DFT results

crystal  space group  method  result  experiment
V3Ca2O8  No. 12  r2SCAN+U fit to orders  spin-wave bandwidth (total-energy mapping method) 74 meV; Curie-Weiss temperature from energy mapping 78 K; magnon stiffness by total-energy mapping analysis 40 meV Å²  -
FeNiKF6  No. 47  r2SCAN+U fit to orders  spin-wave bandwidth (total-energy mapping method) 86 meV; Curie-Weiss temperature from energy mapping -381 K; spin-wave speed c from a spin model fitted to the energies of magnetic orderings 18.7 km/s; mean-field Néel temperature T_N from energy mapping 405 K  -
ordered Cd0.5Zn0.5Cr2Se4  No. 216  r2SCAN fit to orders  spin-wave bandwidth (total-energy mapping method) 67 meV; Curie-Weiss temperature from energy mapping 247 K; magnon stiffness by total-energy mapping analysis 40 meV Å²  -
Ac2NiMnO6  I4/m  r2SCAN+U fit to orders  spin-wave bandwidth (total-energy mapping method) 245 meV; Curie-Weiss temperature from energy mapping 432 K; magnon stiffness by total-energy mapping analysis 158 meV Å²  -
rhombohedral FeF3  R-3c  r2SCAN+U fit to orders  spin-wave bandwidth (total-energy mapping method) 55 meV; Curie-Weiss temperature from energy mapping -566 K; spin-wave speed c from a spin model fitted to the energies of magnetic orderings 18.3 km/s; mean-field Néel temperature T_N from energy mapping 531 K  Curie-Weiss temperature = -610 K (rhombohedral, single crystal)
CoCsF4  No. 129  r2SCAN+U fit to orders  spin-wave bandwidth (total-energy mapping method) 54 meV; Curie-Weiss temperature from energy mapping -438 K; spin-wave speed c from a spin model fitted to the energies of magnetic orderings 22.3 km/s; mean-field Néel temperature T_N from energy mapping 418 K  -
alpha-PbO2-type manganese(II) fluoride  -  r2SCAN+U fit to orders  spin-wave bandwidth (total-energy mapping method) 9 meV; Curie-Weiss temperature from energy mapping -68 K; spin-wave speed c from a spin model fitted to the energies of magnetic orderings 2.8 km/s; mean-field Néel temperature T_N from energy mapping 78 K  MnF2 (P42/mnm): Curie-Weiss temperature = -97 K (fitted from 200 to 300 K, from the magnetic susceptibility)